DFT results

## orthorhombic Sr<sub>4</sub>AlGa<sub>3</sub>O<sub>10</sub> (space group Fmm2)
DFT (PBEsol) results
ΔE<sub>f</sub>: -2.5 eV/atom

## cubic Zr<sub>3</sub>SnO (space group Pm-3m)
hybrid DFT (HSE06) results
ΔE<sub>f</sub>: -1.2 eV/atom

## trigonal InB<sub>2</sub>N<sub>2</sub>Sb (space group P3m1)
MS-B86bl results
remark: doubtful: it includes the strain energy of another functional's geometry
ΔE<sub>f</sub>: 0.5 eV/atom

## orthorhombic CaInI<sub>3</sub> (space group Cmcm)
SevenNet-l3i5 (machine-learned potential) results
ΔE<sub>f</sub>: -1.3 eV/atom

## rhombohedral Sc<sub>3</sub>In<sub>3</sub>AlN<sub>7</sub> (space group R3m)
LAK results
remark: doubtful: it includes the strain energy of another functional's geometry
ΔE<sub>f</sub>: -1.0 eV/atom

## monoclinic Ni<sub>3</sub>Se<sub>4</sub>
r²SCAN+rVV10 results
ΔE<sub>f</sub>: -0.3 eV/atom

## monoclinic ScGaO<sub>3</sub> (space group C2/m)
PBE0 results
ΔE<sub>f</sub>: -2.9 eV/atom

## tetragonal Co<sub>2</sub>FeAl (space group P4/mmm)
DFT (r2SCAN) results
ΔE<sub>f</sub>: -0.4 eV/atom
measured: Co2FeAl (alloy, Pm-3m): formation enthalpy -90 kJ/mol (298 K, high-temperature direct synthesis calorimetry)

## ThNb3O9 (space group P21/m)
DFT (r2SCAN) results
ΔE<sub>f</sub>: -3.1 eV/atom

## tetragonal BaInGa<sub>3</sub> (space group I4mm)
DFT (r2SCAN) results
ΔE<sub>f</sub>: -0.5 eV/atom

## orthorhombic Cr<sub>3</sub>Ni (space group Cmmm)
DFT (r2SCAN) results
ΔE<sub>f</sub>: 0.1 eV/atom

## tetragonal Fe<sub>2</sub>Al<sub>3</sub> (space group I4/mmm)
DFT (r2SCAN) results
ΔE<sub>f</sub>: -0.2 eV/atom

## trigonal Ga<sub>6</sub>N<sub>5</sub>P (space group P31m)
r²SCAN+rVV10 results
ΔE<sub>f</sub>: -0.6 eV/atom

## tetragonal SrTiPt (space group P4/nmm)
DFT (r2SCAN) results
ΔE<sub>f</sub>: -0.7 eV/atom

## monoclinic La<sub>2</sub>Ce<sub>4</sub>O<sub>11</sub> (space group P2<sub>1</sub>/c)
DFT (r2SCAN) results
ΔE<sub>f</sub>: -3.7 eV/atom

## CaAu8Sn3 (space group R3m)
DFT (r2SCAN) results
ΔE<sub>f</sub>: -0.2 eV/atom

## monoclinic Ba<sub>3</sub>MoO<sub>6</sub> (space group C2/m)
r²SCAN+D3(BJ)-ATM results
remark: doubtful: it includes the strain energy of another functional's geometry
ΔE<sub>f</sub>: -2.8 eV/atom

## TiTe2S (space group P21/m)
mBEEF results
remark: doubtful: it includes the strain energy of another functional's geometry
ΔE<sub>f</sub>: -0.7 eV/atom

## orthorhombic Ta<sub>6</sub>CP<sub>5</sub> (space group Amm2)
optPBE-vdW results
ΔE<sub>f</sub>: -0.3 eV/atom

## trigonal HfTi<sub>2</sub>S<sub>6</sub> (space group P-31m)
r²SCAN+rVV10 results
ΔE<sub>f</sub>: -1.6 eV/atom

## tetragonal CuCoMnO<sub>4</sub> (space group P4<sub>1</sub>22)
r²SCAN+U results
ΔE<sub>f</sub>: -1.4 eV/atom

## triclinic Ca<sub>4</sub>IrIn (space group P-1)
DFT (r2SCAN) results
ΔE<sub>f</sub>: -0.4 eV/atom

## monoclinic KSrMnCl<sub>6</sub> (space group C2/c)
r²SCAN+U+rVV10 results
ΔE<sub>f</sub>: -2.0 eV/atom

## TiTa5Pt2 (space group P-4m2)
MACE-MPA-0 (machine-learned potential) results
ΔE<sub>f</sub>: -0.5 eV/atom